Simulation summary

MgSeO₃ (magnesium selenite) in Pnma, orthorhombic by DFT (r2SCAN) → elastic constant (C44) 87.0 GPa, elastic constant (C55) 59.8 GPa, elastic constant (C66) 57.3 GPa
IrPt₄ in I4/m, tetragonal by DFT (LDA) → density of states within about 0.2 eV of the Fermi level 1.478 states/eV per atom
MnNi₃S₄ in P4̄3m, cubic by vdW-DF-C09 → lowest optical phonon at the zone centre (negative if imaginary) 102.3 cm⁻¹
Ti₂Rh₃Zn in P3̄m1, trigonal by DFT (r2SCAN) (remark: elastically unstable) → density 9.17 g/cm³
SiO₂ (silicon(IV) oxide) in C2/m, monoclinic by hybrid DFT (HSE06) → theoretical band gap 7.65 eV [experiment: SiO2 (phase not stated): band gap 9.0 eV (300 K)]
ordered Ba₂AuAs₀.₅P₀.₅ in P2/m, monoclinic, Si_P defect, 1/4 substitution by PET-OMat-S (machine-learned potential) → substitution energy 2.56 eV
Ti₅NbIn₂ in I4/mmm, tetragonal by DFT (r2SCAN) → nearest neighbours (Ti–Nb) 2.81 Å, nearest neighbours (Ti–Ti) 2.81 Å, nearest neighbours (Ti–In) 2.95 Å
Mn5Al in Cmmm by DFT (r2SCAN) → nearest neighbours (Mn–Mn) 2.60 Å, nearest neighbours (Mn–Al) 2.68 Å
brownmillerite-type C2A by DFT (r2SCAN) → hole mass (along c) 0.68 m_e, hole mass (along b) 1.4 m_e
RuRhGa₂(100) in Fm3̄m, cubic, outermost layer half a layer of Ga, subsurface RuRh by DFT (r2SCAN) → outer atoms move out from slab middle (Ga) -0.23 Å
ScBiO₃ in C2/m, monoclinic by MACE-MPA-0 (machine-learned potential) → volume 14.8 Å³ per atom [experiment: ScBiO3 (C2): volume 13.73 Å³/atom (diffraction)]
Ba₂ZnIn₃ in Cm, monoclinic by DFT (PBEsol) → longitudinal speed of sound in a polycrystal 3.187 km/s, transverse speed of sound in a polycrystal 1.876 km/s, elastic Debye temperature 200.2 K